Computed values

1. Ba4Zr3O10 (I4/mmm), (100) surface, ending in Ba4Zr3O10 over Ba4Zr3O10, from the bulk band edges: r2SCAN valence band maximum below the vacuum level 4.63 eV
2. perfluoropentacene (C22F14): r²SCAN+rVV10 theoretical density 2.34 g/cm3, energy above the convex hull of competing phases 304 meV/atom, crystal binding energy relative to isolated atoms 5.74 eV/atom
3. tetragonal Cu2InGaTe4 (I-4, #82): HSE06 computed E_g^dir 1.22 eV, computed SOC-corrected band gap 0.96 eV, computed E_g^dir (with SOC) 0.96 eV [measured: Cu2InGaTe4 (alloy, I-42d): band gap = 1.27 eV (film, optical absorption)]
4. tetragonal Ca2Pd3AuAl4 (P-4m2, #115): r2SCAN occupation n_4d per Pd atom 9.4, mean energy of the filled palladium 4d states measured from the Fermi level -3.72 eV, occupation n_5d per Au atom 9.6, mean energy of the filled gold 5d states measured from the Fermi level -5.64 eV, occupation n_3p per Al atom 2.3, mean energy of the filled aluminum 3p states measured from the Fermi level -2.95 eV
5. orthorhombic Cs2Sb (Pnma, #62), neutral cesium vacancy defect (11-fold site), 48-atom cell, Cs-rich: r2SCAN formation enthalpy 1.07 eV
6. tetragonal TaRh3Zn2 (P4/mmm, #123): r2SCAN DOS at E_F with SOC 0.29 per eV per atom, cohesive energy per atom with spin-orbit coupling (SOC) 4.94 eV/atom
7. monoclinic Am2BN2I (P2_1/m, #11): r2SCAN net magnetization 0.00 μB per atom
8. monoclinic Rh2IrS6 (C2/m, #12): r2SCAN stiffness coefficient c46 7.7 GPa
9. zinc-blende BN, palladium dopant on a boron site, 1 in 27: LAK net spin magnetic moment per cell 3 μ_B, maximum local spin moment 1.343 μ_B
10. Pd2Al (Pnma): AM05 cell length a 5.373 Å, lattice parameter b 4.050 Å, length of lattice vector c 7.771 Å
11. tetragonal Cu2InGaS4 (I-4, #82), n-type carriers: r²SCAN + spin-orbit coupling (remark: The undoped crystal's own electrons and holes change the coefficient by 10 μV/K or more up to 10¹⁸ per cm³ at 900 K, and the second set's often at heavier doping and lower temperature too. Those values hang on the gap, and on giving electrons and holes the same relaxation time. r2SCAN usually makes a gap too narrow. HSE06 gives these bands a gap of 1.67 eV) max. power factor/τ (T = 300 K) 1.4 ×10¹⁰ W/(m K² s), max. power factor/τ (T = 600 K) 3.9 ×10¹⁰ W/(m K² s), max. power factor/τ (T = 900 K) 7.1 ×10¹⁰ W/(m K² s)
12. orthorhombic SrTi2O5 (Cmcm, #63): r2SCAN phonon contribution to the Helmholtz free energy (T = 50 K) 65 meV/atom, phonon contribution to the Helmholtz free energy (T = 100 K) 64 meV/atom, phonon contribution to the Helmholtz free energy (T = 200 K) 55 meV/atom, phonon contribution to the Helmholtz free energy (T = 298 K) 38 meV/atom, phonon contribution to the Helmholtz free energy (T = 600 K) -49 meV/atom, phonon contribution to the Helmholtz free energy (T = 1000 K) -220 meV/atom